| Compound | Symmetry | System | Functional | Remark | Result | experiment |
|---|---|---|---|---|---|---|
| RbAgFeCl$_{5}$ | C2/c | - | r2SCAN+U+rVV10 | - | electron mass parallel to the b-axis 24 mₑ; m$_{e}$* at 10° from the ab-plane normal 28 mₑ | - |
| Ba2AgScO4 | P4/mmm | - | DFT (r2SCAN) | - | conduction-band effective mass 1.50 mₑ | - |
| Ti$_{3}$Ir$_{2}$O$_{10}$ | Pmma | - | DFT (r2SCAN) | - | G-modulus 107 GPa; Young's modulus E 280 GPa | - |
| AgV2S4 | P3m1 | - | r2SCAN+rVV10 | - | partial DOS of Ag 4d states at E$_{F}$ per eV and Ag atom 0.011; partial DOS of V 3d states at E$_{F}$ per eV and V atom 0.85; partial DOS of S 3p states at E$_{F}$ per eV and S atom 0.071 | - |
| CsCdBi | P4/nmm | - | r2SCAN+rVV10 | - | Drude plasma frequency 1.31 eV; r.m.s. Fermi speed 4.34 ×10⁵ m/s; ρ$_{0λ}$ product 145 ×10⁻¹⁶ Ω m²; min. plasma freq. 0.27 eV; plasma frequency along the direction where it is highest 1.60 eV; ρ$_{0λ}$ along the best axis 99.2 ×10⁻¹⁶ Ω m² | - |
| LiCaN | P4$_{2}$/mmc | - | hybrid DFT (HSE06) | doubtful: it includes the strain energy of another functional's geometry | formation enthalpy -0.65 eV/atom | LiCaN (Pnma): formation enthalpy = -217 kJ/mol (powder, high-temperature oxide melt drop solution calorimetry) |
| AuGaSe$_{2}$ | P4$_{2}$/m | - | r2SCAN+rVV10 | - | in-plane (ab) electron effective mass 0.68 mₑ; electron effective mass along c 1.1 mₑ | - |
| zinc-blende CdS | F-43m | interstitial W | r2SCAN with HSE06 band edges | further charges may be stable | transition level ε(3+/4+) measured from the VBM 0.89 eV; transition level ε(3+/4+) measured down from the CBM 1.22 eV; transition level ε(+/2+) measured from the VBM 1.61 eV; transition level ε(+/2+) measured down from the CBM 0.50 eV | - |
| LaAgMo2O8 | I-4 | - | DFT (r2SCAN) | - | highest polar LO phonon frequency 896 cm^-1 | - |
| MgY$_{2}$SnN$_{4}$ | I$\bar{4}$2m | - | PET-OMat-S (machine-learned potential) | - | lowest Γ-point phonon frequency excluding acoustic modes (imaginary reported as negative) 159.5 cm^-1 | - |
| Y$_{2}$Pt$_{6}$Al | C2/m | (001) surface plane, film thickness 6.0 Å | DFT (r2SCAN) | - | surface energy 0.94 J/m^2 | - |
| MgIn | R$\bar{3}$m | - | DFT (r2SCAN) | - | small-sphere absorption in water over the 400–700 nm range 7.0 μm²/μm³; small-sphere absorption in water over the 700–1350 nm range 2.0 μm²/μm³ | - |